Computed values

Q: What does r²SCAN give for hafnium(IV) silicate [P4/nbm] (remark: doubtful: two programs disagree under PBEsol)?
A: The orientation-averaged phonon thermal conductivity at room temperature is 15.10 W/mK, the lattice thermal conductivity κ_⊥ (normal to c) at room temperature is 13.29 W/mK, the lattice contribution to the c-axis thermal conductivity at room temperature is 18.73 W/mK and the mean κ_lat of the monoisotopic crystal at room temperature is 15.25 W/mK.
When HfSiO4 (I41/amd) is measured, the thermal conductivity is 11 W/(m K) (polycrystal, 295 K) and the thermal conductivity is 13.3 W/(m K) (polycrystal, 97.6% dense, 303 K, laser flash and hot disk).

Task: estimate the r²SCAN result for spinel magnesium indate.
Answer: orientation-averaged phonon thermal conductivity at room temperature 25.07 W/mK and mean κ_lat of the monoisotopic crystal at room temperature 25.17 W/mK

Task: estimate the PET-OMAD-S (machine-learned potential) result for SrNbNO2 [I4cm].
Answer: orientation-averaged phonon thermal conductivity at room temperature 4.942 W/mK, lattice thermal conductivity κ_⊥ (normal to c) at room temperature 5.221 W/mK, lattice contribution to the c-axis thermal conductivity at room temperature 4.385 W/mK and mean κ_lat of the monoisotopic crystal at room temperature 4.948 W/mK

Task: estimate the PET-OMAD-S+D3(BJ) (machine-learned potential) result for Mg2Zn3O5 [I4/mmm] (+1% biaxial strain in the (001) plane).
Answer: orientation-averaged phonon thermal conductivity at room temperature 10.72 W/mK, lattice thermal conductivity κ_⊥ (normal to c) at room temperature 11.48 W/mK and mean κ_lat of the monoisotopic crystal at room temperature 10.87 W/mK

Task: estimate the PET-OMat-S+D3(BJ) (machine-learned potential) result for chalcopyrite-type NaPN₂.
Answer: orientation-averaged phonon thermal conductivity at room temperature 15.56 W/mK, lattice thermal conductivity κ_⊥ (normal to c) at room temperature 17.17 W/mK, lattice contribution to the c-axis thermal conductivity at room temperature 12.34 W/mK and mean κ_lat of the monoisotopic crystal at room temperature 15.56 W/mK

Task: estimate the PET-MAD-S 1.6+D3(BJ) (machine-learned potential) result for wurtzite zinc telluride ([0001]–[1-100] shear strain: +1.12%).
Answer: orientation-averaged phonon thermal conductivity at room temperature 27.88 W/mK, lattice thermal conductivity κ_⊥ (normal to c) at room temperature 27.48 W/mK, lattice contribution to the c-axis thermal conductivity at room temperature 28.68 W/mK and mean κ_lat of the monoisotopic crystal at room temperature 29.22 W/mK
Measurements on unstrained ZnTe (F-43m) find a thermal conductivity of 0.18 W/(cm K), or 18 W/(m K) (300 K, lattice part) and a thermal conductivity of 18 W/(m K) (300 K). Measurements on unstrained ZnTe (cubic, F-43m) find a thermal conductivity of 0.18 W/(cm K) (300 K).

Task: estimate the PET-OMat-S (machine-learned potential) result for Ga₂AlN₃ [Cmc2₁].
Answer: orientation-averaged phonon thermal conductivity at room temperature 96.59 W/mK and mean κ_lat of the monoisotopic crystal at room temperature 101.7 W/mK

Task: estimate the PBEsol result for MgAgAsO₄ [Cmcm] (remark: doubtful).
Answer: orientation-averaged phonon thermal conductivity at room temperature 2.552 W/mK and mean κ_lat of the monoisotopic crystal at room temperature 2.559 W/mK

Q: What does PET-MAD-S 1.6 (machine-learned potential) give for ordered In₀.₂₅Al₀.₇₅N [P3m1] (uniaxial strain ∥ [0001]: +1%)?
A: The orientation-averaged phonon thermal conductivity at room temperature is 95.58 W/mK, the lattice thermal conductivity κ_⊥ (normal to c) at room temperature is 121.6 W/mK, the lattice contribution to the c-axis thermal conductivity at room temperature is 43.53 W/mK and the mean κ_lat of the monoisotopic crystal at room temperature is 96.14 W/mK.

Q: What does PET-OMAD-S (machine-learned potential) give for Mg2Ga3AlO8 [R3m] (-2.25% biaxial strain in the (0001) plane)?
A: The orientation-averaged phonon thermal conductivity at room temperature is 19.76 W/mK, the lattice thermal conductivity κ_⊥ (normal to c) at room temperature is 18.80 W/mK, the lattice contribution to the c-axis thermal conductivity at room temperature is 21.69 W/mK and the mean κ_lat of the monoisotopic crystal at room temperature is 20.05 W/mK.

Q: What does PET-MAD-S 1.6 (machine-learned potential) give for ordered GeS₀.₅Te₀.₅ [Cm] (remark: doubtful: it relaxed to a cell whose proportions differ from the given one's by over 8%)?
A: The orientation-averaged phonon thermal conductivity at room temperature is 1.793 W/mK and the mean κ_lat of the monoisotopic crystal at room temperature is 1.811 W/mK.